DFT results

- monoclinic YSe3 (C2): r²SCAN+rVV10 energy above hull (E_hull) 67 meV atom⁻¹, cohesive energy per atom 4.44 eV atom⁻¹, D_calc 4.96 g/cm3
- tetragonal Cs2AuI6Br (I4/mmm): r²SCAN+rVV10 energy above hull (E_hull) 46 meV atom⁻¹, cohesive energy per atom 2.34 eV atom⁻¹, D_calc 5.02 g/cm3, ΔEf with SOC -0.782 eV atom⁻¹
- rhombohedral Cd3In2Se3S3 (R3): r²SCAN+rVV10 energy above hull (E_hull) 62 meV atom⁻¹, cohesive energy per atom 3.13 eV atom⁻¹, D_calc 4.90 g/cm3
- rhombohedral LaCo2PaO6 (R-3): r²SCAN+U energy above hull (E_hull) 156 meV atom⁻¹, D_calc 6.51 g/cm3, ΔEf with SOC -2.800 eV atom⁻¹
- monoclinic RbTaCl6 (C2/c): r²SCAN+rVV10 energy above hull (E_hull) 0.0 meV atom⁻¹, cohesive energy per atom 4.02 eV atom⁻¹, D_calc 3.73 g/cm3, ΔEf with SOC -1.892 eV atom⁻¹ [experiment: RbTaCl6 (phase not stated): formation enthalpy -1363.9 kJ/mol, or -1.767 eV/atom (single crystal, 298 K)]
- rhombohedral Ba2CaB6O12 (R-3c): r2SCAN meta-GGA energy above hull (E_hull) 0.0 meV atom⁻¹, cohesive energy per atom 6.60 eV atom⁻¹, D_calc 3.61 g/cm3
- orthorhombic Al2(B3O7)(OH) (Pnma): r2SCAN meta-GGA energy above hull (E_hull) 1 meV atom⁻¹, cohesive energy per atom 6.32 eV atom⁻¹, D_calc 2.04 g/cm3
- La4N2SeS2 (C2/m): r²SCAN+rVV10 energy above hull (E_hull) 95 meV atom⁻¹, cohesive energy per atom 6.04 eV atom⁻¹, D_calc 5.40 g/cm3
- rhombohedral AgRuO3 (R-3): r2SCAN meta-GGA energy above hull (E_hull) 0.0 meV atom⁻¹, cohesive energy per atom 4.34 eV atom⁻¹, D_calc 6.72 g/cm3
- monoclinic NaSn(CO3)(PO4) (P2_1/m): r2SCAN meta-GGA energy above hull (E_hull) 33 meV atom⁻¹, cohesive energy per atom 5.17 eV atom⁻¹, D_calc 3.32 g/cm3, ΔEf with SOC -1.965 eV atom⁻¹
- triclinic Tc2O3F2 (P-1): r2SCAN meta-GGA energy above hull (E_hull) 19 meV atom⁻¹, cohesive energy per atom 5.17 eV atom⁻¹, D_calc 5.74 g/cm3
- triclinic Li6V2O7 (P-1): r²SCAN+U energy above hull (E_hull) 22 meV atom⁻¹, D_calc 3.17 g/cm3
- hexagonal ScGaO3 (P6_3/mmc): r2SCAN meta-GGA energy above hull (E_hull) 14 meV atom⁻¹, cohesive energy per atom 6.04 eV atom⁻¹, D_calc 4.91 g/cm3
- orthorhombic Fr3InP2 (Ibam): r²SCAN+rVV10 energy above hull (E_hull) 12 meV atom⁻¹, D_calc 5.97 g/cm3, ΔEf with SOC -0.473 eV atom⁻¹
- triclinic C3H10Cl2N2O4 (P-1): r²SCAN+rVV10 energy above hull (E_hull) 654 meV atom⁻¹, cohesive energy per atom 3.54 eV atom⁻¹, D_calc 1.76 g/cm3
- Ag2Te2Se5 (Ima2): r²SCAN+rVV10 energy above hull (E_hull) 75 meV atom⁻¹, cohesive energy per atom 2.75 eV atom⁻¹, D_calc 5.76 g/cm3, ΔEf with SOC 0.015 eV atom⁻¹
- orthorhombic CuMnPu2O8 (Cmmm): r²SCAN+U energy above hull (E_hull) 177 meV atom⁻¹, D_calc 8.44 g/cm3
- Na4AlV3O8 (C2/m): r²SCAN+U energy above hull (E_hull) 20 meV atom⁻¹, D_calc 4.06 g/cm3
- AgScF4 (P21/c): r2SCAN meta-GGA energy above hull (E_hull) 25 meV atom⁻¹, cohesive energy per atom 4.94 eV atom⁻¹, D_calc 4.44 g/cm3
- Ba3Ag3InTe6 (Cmc21): r²SCAN+rVV10 energy above hull (E_hull) 0.0 meV atom⁻¹, cohesive energy per atom 3.73 eV atom⁻¹, D_calc 6.27 g/cm3, ΔEf with SOC -1.119 eV atom⁻¹
- orthorhombic Rb2K2P3 (Cmcm): r²SCAN+rVV10 energy above hull (E_hull) 7 meV atom⁻¹, cohesive energy per atom 2.53 eV atom⁻¹, D_calc 2.58 g/cm3
- demicheleite-(Cl) (bismuth sulfide chloride) (Pnma): r²SCAN+rVV10 energy above hull (E_hull) 0.0 meV atom⁻¹, cohesive energy per atom 3.14 eV atom⁻¹, D_calc 5.95 g/cm3, ΔEf with SOC -0.724 eV atom⁻¹ [experiment: density 6.04 g/cm³ (298 K, X-ray), formation enthalpy -207.5 kJ/mol (powder, 298 K, decomposition pressure measurements)]
- monoclinic Ag2P3 (C2/m): r2SCAN meta-GGA energy above hull (E_hull) 14 meV atom⁻¹, cohesive energy per atom 3.21 eV atom⁻¹, D_calc 5.24 g/cm3 [experiment: Ag2P3 (phase not stated): density 4.63 g/cm³ (293 K)]
- tetragonal CeGdCu2O2Se2 (P4mm): r2SCAN meta-GGA energy above hull (E_hull) 27 meV atom⁻¹, cohesive energy per atom 5.47 eV atom⁻¹, D_calc 7.42 g/cm3